| Formula | Space group | System | Method | Result | experimental value |
|---|---|---|---|---|---|
| Co₂FeRhSe₆ | R3, No. 146 | - | r2SCAN | nearest-neighbour Co–Se distance 2.35 Å; nearest-neighbour Fe–Se distance 2.41 Å; nearest-neighbour Rh–Se distance 2.45 Å | - |
| In5Ga2NSb6 | R3m | - | PBEsol | DOS near EF (about ±0.4 eV) 0.152 states/eV per atom | - |
| sodium lutetium sulfide (NaLuS₂) | R-3m, No. 166 | +1.5% (0001) biaxial strain | r2SCAN | cell parameter a 3.944 Å; cell length c 19.64 Å; D_calc 4.937 g/cc; mean nearest-neighbour (NN) spacing 2.756 Å; minimum first-shell distance around S 2.705 Å; maximum first-shell bond length around sulfur 2.909 Å | unstrained NaLuS2 (R-3m): a = 3.891 Å (X-ray diffraction) |
| ordered Na₀.₅Li₀.₅H | R-3m, No. 166 | - | r2SCAN | average volume per atom 11 Å³/atom | - |
| NiAlON | P4/nmm, No. 129 | - | r2SCAN | fraction of incident sunlight absorbed by an opaque specimen 67 %; visible transmittance T_vis at a film thickness of 10 nm 41 %; bandwidth of hyperbolic dispersion 0.25 eV; mean ε2 over 800–2500 nm (interband only, no Drude term) 7.5 | - |
| Au3P11 | Cm | - | HSE06+SOC | thermoelectric power of the undoped crystal along its lowest-resistivity direction at 600 K 416 uV/K; thermoelectric power of the undoped crystal along its lowest-resistivity direction at 900 K 298 uV/K; zero-doping Seebeck coefficient at 600 K in the second most conductive principal direction 128 uV/K; zero-doping Seebeck coefficient at 900 K in the second most conductive principal direction 105 uV/K; Seebeck coefficient S of the undoped material at 600 K along the principal axis of lowest conductivity -166 uV/K; Seebeck coefficient S of the undoped material at 900 K along the principal axis of lowest conductivity -77 uV/K | - |
| Mg5BeNiO8 | Immm | - | PET-MAD-S 1.6 (machine-learned potential) | average volume per atom 9 Å³/atom | - |
| YAuAl | Pnma, No. 62 | - | r2SCAN | rigidity modulus 50.8 GPa; E-modulus 131 GPa; Poisson coefficient 0.29; D_calc 8.35 g/cc; bulk modulus 101 GPa; universal anisotropy 0.21 | - |
| HfZr3O | Pm-3m | - | r2SCAN | incompressibility 135 GPa | - |
| CoPd3 | Pm-3m | - | r2SCAN | mean Bader basin volume V_Bader of Co 11.0 Å3; mean Bader basin volume V_Bader of Pd 15.3 Å3 | - |
| Sr6Co3RuO12 | R32 | - | r2SCAN+U | magnetic moment per atom 0.0 μB per atom | - |
| Ca₂RhZn₃Ge₄ | P-4m2, No. 115 | - | r2SCAN | 4p orbital population per Ge atom (occupied states) 3.5; barycentre of the filled part of the Ge 4p band referenced to the Fermi energy -3.27 eV | - |